First-principles data

Within PBEsol, Ge1 O6 Si2 in C2, no. 5 (remark: doubtful) is found to have a hole effective mass (harmonic mean over directions) of 3.359 m_0.
Within PBE0, InCuS2 in P3m1 is found to have a calculated lowest direct band-gap energy E_dir of 2.318 eV. When InCuS2 (chalcopyrite, I-42d) is measured, the band gap is 1.53 eV (single crystal, 300 K, spectroscopic ellipsometry).